| formula | symmetry | system | theory | theoretical min. direct gap [eV] | observed |
|---|---|---|---|---|---|
| 3C-SiC | F-43m | - | GW (G0W0 from PBE) | 5.623 | smallest direct gap 6.0 eV (3C, 298 K) |
| GeSi2 | Cm | +0.8% uniaxial strain along [010] | optB88-vdW | 0.468 | - |
| wurtzite GaN | P63mc | +1.6% biaxial strain in the (11-20) plane, other dimensions held | PBE+D3 | 1.529 | unstrained GaN (hexagonal, P63mc): band gap 3.45 eV |
| antifluorite K2Se | Fm-3m | on the lattice of K2S | HSE06@PBE | 3.539 | - |
| jadeite (NaAlSi2O6) | C2/c | -0.75% biaxial strain in the (001) plane | HSE06@PBE | 7.551 | - |
| zinc-blende BP | F-43m | at 20 GPa | GW (G0W0 from PBE) | 4.497 | BP (F-43m): smallest direct gap 4.25 eV (film, photo- and electroreflectance) |
| Li3Sb | Fm-3m | -2.25% [111] uniaxial strain | DFT (PBEsol) | 2.418 | Li3Sb (Fm-3m): smallest direct gap 3.1 eV (film, optical) |
| Li7TaO6 | R3 | +1.5% biaxial strain in the (0001) plane | HSE06@PBE | 6.492 | - |
| AlBPSb | P3m1 | in the GaBPSb lattice | HSE06@PBE | 1.844 | - |
| 2H-SiGe | - | - | GLLB-SC | 0.906 | - |
| spinel Mg2SiO4 | - | - | HSE06@PBE | 6.955 | Mg2SiO4 (forsterite, Pnma): band gap 8.8 eV (298 K, approximate value) |
| rhombohedral LaAlO3 | - | at 4.5 GPa | HSE06@PBE | 5.892 | LaAlO3 (perovskite, R-3c) at ambient pressure: band gap 5.6 eV |